Ti2CN [R-3m], P substituting for N, 25% P | r2SCAN meta-GGA | lattice parameter along the a axis 3.101 angstrom | cell length c 15.23 angstrom | average distance from the dopant site to its 6 nearest neighbors 2.303 angstrom | per-atom volume change ΔV/V_0 7.401 %
rhombohedral InGaZnO4 [R3m, no. 160], +1.6% (0001) biaxial strain | DFT (PBE) | lattice parameter along the a axis 3.414 angstrom | cell length c 25.75 angstrom | density 6.014 g/cm³ | mean nearest-neighbour distance 2.017 angstrom | minimum first-shell coordination distance d_min of In 2.231 angstrom | longest In bond length in the first coordination shell 2.239 angstrom [measured: InGaZnO4 (amorphous): density 5.9 g/cm³ (film, X-ray reflectivity)]
rock-salt AgCl [Fm-3m, no. 225] | DFT (PBEsol) | lattice parameter along the a axis 5.444 angstrom | density 5.899 g/cm³ | mean nearest-neighbour distance 2.722 angstrom | average nearest-neighbor distance around Ag (CN = 6) 2.722 angstrom [measured: a = 5.55 Å, density 5.56 g/cm³ (single crystal, 293 K)]
NbAl [I41/amd] | DFT (PBEsol) | lattice parameter along the a axis 3.909 angstrom | cell length c 8.641 angstrom | density 6.030 g/cm³ | mean nearest-neighbour distance 2.764 angstrom
rhombohedral YAgF4 [R-3m, no. 166], Ca-on-Y substitution, substituted fraction x = 1/4 | DFT (PBE) | lattice parameter along the a axis 3.928 angstrom | cell length c 19.81 angstrom | average distance from the dopant site to its 8 nearest neighbors 2.385 angstrom | per-atom volume change ΔV/V_0 -3.556 %
rhombohedral Ba2N [R-3m, no. 166], -2.4% (0001) biaxial strain | r2SCAN meta-GGA | lattice parameter along the a axis 3.917 angstrom | cell length c 23.12 angstrom | density 4.681 g/cm³ | mean nearest-neighbour distance 2.719 angstrom | minimum first-shell coordination distance d_min of N 2.719 angstrom | longest N bond length in the first coordination shell 2.719 angstrom [measured: unstrained Ba2N (R-3m): a = 4.029, c = 22.425 Å (293 K, diffraction)]
tetragonal B2AsSb [P-4m2, no. 115] | DFT (PBEsol) | lattice parameter along the a axis 3.530 angstrom | cell length c 5.013 angstrom | density 5.805 g/cm³ | mean nearest-neighbour distance 2.137 angstrom
rhombohedral TiSiC2 [R3m, no. 160] | DFT (PBEsol) | lattice parameter along the a axis 3.173 angstrom | cell length c 16.00 angstrom | density 3.568 g/cm³ | mean nearest-neighbour distance 1.930 angstrom | minimum first-shell coordination distance d_min of C 1.903 angstrom | longest C bond length in the first coordination shell 2.070 angstrom
cubic VZn3 [Pm-3m, no. 221], P = 2 GPa | DFT (PBEsol) | lattice parameter along the a axis 3.748 angstrom | density 7.794 g/cm³ | mean nearest-neighbour distance 2.650 angstrom | minimum first-shell coordination distance d_min of V 2.650 angstrom | longest V bond length in the first coordination shell 2.650 angstrom | change in cell volume -1.398 % [measured: VZn3 (Pm-3m) at ambient pressure: a = 3.848 Å (diffraction)]
triclinic V4TlO8 [P1, no. 1] | PBE+U | lattice parameter along the a axis 6.112 angstrom | lattice constant b 7.262 angstrom | cell length c 7.381 angstrom
monoclinic ScCu2InO4 [C2/m, no. 12] | r2SCAN meta-GGA | lattice parameter along the a axis 11.66 angstrom | lattice constant b 3.266 angstrom | cell length c 5.678 angstrom | density 5.463 g/cm³ | mean nearest-neighbour distance 1.912 angstrom | lattice angle β of the conventional cell 99.49 degrees
TiP-type ZrAs, +3.6% (0001) biaxial strain | DFT (PBEsol) | lattice parameter along the a axis 3.917 angstrom | cell length c 12.42 angstrom | density 6.685 g/cm³ | mean nearest-neighbour distance 2.712 angstrom | minimum first-shell coordination distance d_min of Zr 2.679 angstrom | longest Zr bond length in the first coordination shell 2.811 angstrom [measured: unstrained ZrAs (α, TiAs type, P63/mmc): a = 3.804, c = 12.867 Å (298 K)]
CrMn2O6, vanadium-on-Cr substitution in a sheet, substituted fraction x = 1/4 | DFT (PBE) | lattice parameter along the a axis 5.029 angstrom | vertical distance between the top and bottom atoms 1.940 angstrom | average distance from the dopant site to its 6 nearest neighbors 1.908 angstrom | change in the in-plane area per atom 0.377 %
B1 SrSe | DFT (PBEsol) | lattice parameter along the a axis 6.204 angstrom | density 4.634 g/cm³ | mean nearest-neighbour distance 3.102 angstrom | minimum first-shell coordination distance d_min of Se 3.102 angstrom | longest Se bond length in the first coordination shell 3.102 angstrom [measured: a = 6.24 Å (NaCl type), density 4.54 g/cm³]
orthorhombic ordered Mg0.5Cd0.5GaAlO4 [Imm2, no. 44], -2% uniaxial strain parallel to [100] | r2SCAN meta-GGA | lattice parameter along the a axis 5.741 angstrom | lattice constant b 5.974 angstrom | cell length c 8.494 angstrom | density 5.223 g/cm³ | mean nearest-neighbour distance 1.947 angstrom | minimum first-shell coordination distance d_min of O 1.900 angstrom
RbLaO2 [R-3m], at 7.5 GPa | DFT (PBEsol) | lattice parameter along the a axis 3.635 angstrom | cell length c 18.54 angstrom | density 6.021 g/cm³ | mean nearest-neighbour distance 2.513 angstrom | minimum first-shell coordination distance d_min of O 2.402 angstrom | longest O bond length in the first coordination shell 2.402 angstrom [measured: RbLaO2 (R-3m) at ambient pressure: a = 3.739, c = 19.64 Å (diffraction)]